Q: What does r2SCAN+U give for Pb2MgFeO6 (space group R3)?
A: The volume is 12.3 Å^3/atom.

Task: estimate the r2SCAN+rVV10 result for Be1 Cl12 Th4 Zr2 (space group P1̄, triclinic).
Answer: volume 27.6 Å^3/atom

Q: What does r2SCAN meta-GGA give for Cl1 F1 K1 (space group I4/mmm, tetragonal)?
A: The volume is 21.8 Å^3/atom.

Q: What does PET-OMat-S (machine-learned potential) give for Ca2ZnTe3 (space group P6322)?
A: The volume is 30.5 Å^3/atom.

Task: estimate the HISS result for C2 Cr3 Ga1 (space group P6₃/mmc, hexagonal) (remark: doubtful).
Answer: volume 11.4 Å^3/atom

Task: estimate the r2SCAN meta-GGA result for GaAl2As3 (space group Imm2) (at 1 GPa).
Answer: volume 22.5 Å^3/atom

Q: What does r2SCAN+rVV10 give for C₂H₇O₈PSr (space group P2₁/c, monoclinic)?
A: The volume is 9.3 Å^3/atom.
Experimentally, C2H7O8PSr (P21/c) has a volume of 9.66 Å³/atom (298 K, diffraction).

Q: What does r2SCAN+U give for Ba7 Cl4 Co1 O21 V6 (space group Cmcm, orthorhombic)?
A: The volume is 16.9 Å^3/atom.

Task: estimate the r2SCAN meta-GGA result for Be1 Na1 Sb1 (space group P6₃/mmc, hexagonal).
Answer: volume 23.1 Å^3/atom
In the lab, it shows a volume of 23.10 Å³/atom (diffraction).

Q: What does r2SCAN meta-GGA give for Ag1 Pd3 Zn12 (space group P4/mmm, tetragonal)?
A: The volume is 14.1 Å^3/atom.

Task: estimate the r2SCAN+U+rVV10 result for Br6 Cr1 Na1 Tl2 (space group P2₁/c, monoclinic).
Answer: volume 29.1 Å^3/atom

Q: What does r2SCAN meta-GGA give for Al1 Be2 Cu1 S4 (space group Pmn2₁, orthorhombic)?
A: The volume is 16.4 Å^3/atom.

Task: estimate the rVV10 result for Hf1 Se2 Ta1 Te2 (space group Cm, monoclinic).
Answer: volume 26.8 Å^3/atom

Q: What does r2SCAN meta-GGA give for Ag2 Al1 F6 K1 (space group R3̄, rhombohedral)?
A: The volume is 14.3 Å^3/atom.

Q: What does GFN1-xTB (tight binding) give for Ag1 Cu8 (space group P3̄1m, trigonal) (uniaxial [11̄00] strain of -0.5%)?
A: The volume is 14.5 Å^3/atom.

Task: estimate the r2SCAN meta-GGA result for Ba1 Ir1 O6 Sr2 (space group P2₁/c, monoclinic).
Answer: volume 15.6 Å^3/atom

Q: What does DFT (PBEsol) give for Nd1 Ni2 Si2 (space group I4/mmm, tetragonal)?
A: The volume is 15.3 Å^3/atom.
Experimentally, it has a volume of 15.58 Å³/atom (diffraction).

Q: What does HSE06 hybrid DFT give for Cd3 S3 Te1 Zn1 (space group Pm, monoclinic) ((010) biaxial strain, ε = +0.5%)?
A: The volume is 26.4 Å^3/atom.

Task: estimate the r2SCAN meta-GGA result for B3 V1 (space group C2/m, monoclinic).
Answer: volume 7.7 Å^3/atom

Q: What does r2SCAN+U give for Np1 O5 Pb2 (space group Immm, orthorhombic)?
A: The volume is 16.4 Å^3/atom.

Q: What does r2SCAN meta-GGA give for Ba5 Nb2 O15 Ta2 (space group P3m1, trigonal)?
A: The volume is 14.4 Å^3/atom.

Q: What does rev-vdW-DF2 give for Pt5S8Se2 (space group P-3m1) (+3% uniaxial strain along [1-100])?
A: The volume is 18.6 Å^3/atom.

Task: estimate the r2SCAN meta-GGA result for Am (space group P6₃/mmc, hexagonal).
Answer: volume 33.8 Å^3/atom
Experiment gives it a volume of 29.40 Å³/atom (diffraction).

Q: What does r2SCAN+rVV10 give for Hg2 Rh1 S6 V2 (space group C2/m, monoclinic)?
A: The volume is 21.7 Å^3/atom.

Q: What does r2SCAN meta-GGA give for Mg4Pt15Sn (space group P4/mmm)?
A: The volume is 15.4 Å^3/atom.

Task: estimate the r2SCAN meta-GGA result for hollandite KRu₄O₈.
Answer: volume 11.8 Å^3/atom
When KRu4O8 (I4/m) is measured, the volume is 11.75 Å³/atom (diffraction).

Task: estimate the r2SCAN meta-GGA result for Ti5Co3 (space group P4/mmm) (at 6 GPa).
Answer: volume 13.6 Å^3/atom

Task: estimate the r2SCAN+D3(BJ)-ATM result for CsYBiH (space group P3m1).
Answer: volume 37.9 Å^3/atom

Task: estimate the rev-vdW-DF2 result for Ag1 Al1 S2 (space group P4̄m2, tetragonal) (at 1.5 GPa).
Answer: volume 20.9 Å^3/atom
Experimentally, Ag1 Al1 S2 (P3m1) at ambient pressure has a volume of 18.14 Å³/atom (diffraction).

Q: What does r2SCAN+rVV10 give for Bi16 Se3 (space group R3̄m, rhombohedral)?
A: The volume is 33.7 Å^3/atom.

Q: What does PET-OMat-S (machine-learned potential) give for Ir2 La1 Y1 Zn1 (space group Pmmn, orthorhombic)?
A: The volume is 21.2 Å^3/atom.

Task: estimate the r2SCAN meta-GGA result for Cd4 Hg1 Se3 Te2 (space group Cm, monoclinic) ((100) biaxial strain, ε = +3%).
Answer: volume 32.5 Å^3/atom